{"compound": "MgAl2Cl8", "space_group": "C2/c", "method": "r2SCAN+rVV10", "bulk-to-shear modulus ratio": 1.74, "P-wave velocity VP [km/s]": 3.12, "transverse acoustic velocity [km/s]": 1.78, "Debye-averaged speed of sound [km/s]": 1.98, "θD [K]": 201, "minimum lattice thermal conductivity κ_min [W/(m K)]": 0.43}
{"compound": "S", "space_group": "C2/c, monoclinic", "system": "at 2 GPa", "method": "rev-vdW-DF2", "volume [Å3/atom]": 22.3, "measured": "S (Fddd) at ambient pressure: volume 25.32 Å³/atom (diffraction)"}
{"compound": "Sc5Pt6Al", "space_group": "Immm", "method": "r2SCAN meta-GGA", "ρλ product along the least favorable axis [×10⁻¹⁶ Ω m²]": 13.1}
{"compound": "Ce4Sn3Si", "space_group": "Pm", "method": "r2SCAN meta-GGA", "nearest-neighbour bond length d(Sn–Si) [Å]": 2.83, "shortest Sn–Sn distance [Å]": 2.96, "nearest-neighbour bond length d(Ce–Si) [Å]": 3.15, "nearest-neighbour bond length d(Ce–Sn) [Å]": 3.21}
{"compound": "amorphous Ge₃₅Sb₂₅S₄₀ (at.%)", "method": "r2SCAN+rVV10", "remark": "a learned potential made the glass; this method failed its lab check; its conductivities tend to be low", "Allen–Feldman κ at 100 K [W/(m K)]": 0.159, "Allen–Feldman κ at 150 K [W/(m K)]": 0.172, "Allen–Feldman κ at 200 K [W/(m K)]": 0.178, "Allen–Feldman κ at 250 K [W/(m K)]": 0.181, "Allen–Feldman κ at 400 K [W/(m K)]": 0.185, "Allen–Feldman κ at 500 K [W/(m K)]": 0.186}
{"compound": "PbFCl-type BaHCl", "system": "at 300 K", "method": "r2SCAN meta-GGA", "phonon thermal conductivity [W/(m K)]": 3.6, "lattice contribution to thermal conductivity in the isotopically pure limit [W/(m K)]": 3.6, "κ_lat (grain size 100 nm) [W/(m K)]": 2.7, "lattice thermal diffusivity (D_lat) [mm²/s]": 2.7, "volumetric heat capacity at constant volume [MJ/(m³ K)]": 1.35, "heat-capacity-weighted anharmonic linewidth (% of frequency)": 2.5}
{"compound": "GdScO2", "space_group": "R-3m", "system": "at 12 GPa", "method": "r2SCAN meta-GGA", "volume [Å3/atom]": 15.9}
{"compound": "Ba2CuSeO6", "space_group": "Fm-3m", "method": "r2SCAN meta-GGA", "lowest q = 0 optical phonon frequency ν_opt (minus sign if imaginary) [cm-1]": -54.56}
{"compound": "AlS", "space_group": "I4/mmm, tetragonal", "method": "r2SCAN meta-GGA", "E_form [eV/atom]": -0.83}
{"compound": "Pb₅Zr₄TiO₁₅", "space_group": "Cm, monoclinic", "method": "r2SCAN meta-GGA", "elastic stiffness constant C44 [GPa]": 66.3, "elastic stiffness constant C55 [GPa]": 67.2, "elastic stiffness constant C66 [GPa]": 35.9, "elastic stiffness constant C15 [GPa]": 4.5, "elastic stiffness constant C25 [GPa]": 10.1, "elastic stiffness constant C35 [GPa]": 19.3}
{"compound": "Y₃Pd₄", "space_group": "R3̄, rhombohedral", "method": "r2SCAN meta-GGA", "magnetization M [μB/atom]": 0.00}
{"compound": "CaMnGe", "space_group": "P4/nmm, tetragonal", "method": "r2SCAN meta-GGA", "E_hull [meV per atom]": 0.0, "atomisation energy per atom [eV/atom]": 3.68, "density [g/cm3]": 4.34}
{"compound": "ScNi₂Zn₂", "space_group": "C2/m, monoclinic", "method": "r2SCAN meta-GGA", "shortest Ni–Ni distance [Å]": 2.46, "nearest-neighbour bond length d(Ni–Zn) [Å]": 2.49, "nearest-neighbour bond length d(Sc–Ni) [Å]": 2.62}
{"compound": "Re2O7", "space_group": "P212121", "method": "r2SCAN+rVV10", "effective mass of electrons [m_0]": 6.20}
{"compound": "AgScHfSe2S2", "space_group": "P4122", "method": "HSE06 hybrid DFT", "volume [Å3/atom]": 23.6}
{"compound": "Sm2OSeF2", "space_group": "P63/m", "method": "HSE06 hybrid DFT", "high-frequency relative permittivity": 4.29, "refractive index": 2.07, "refractive index anisotropy (Δn)": 0.167, "R (below Eg)": 0.122, "electronic polarizability [Å³ per formula unit]": 12.8}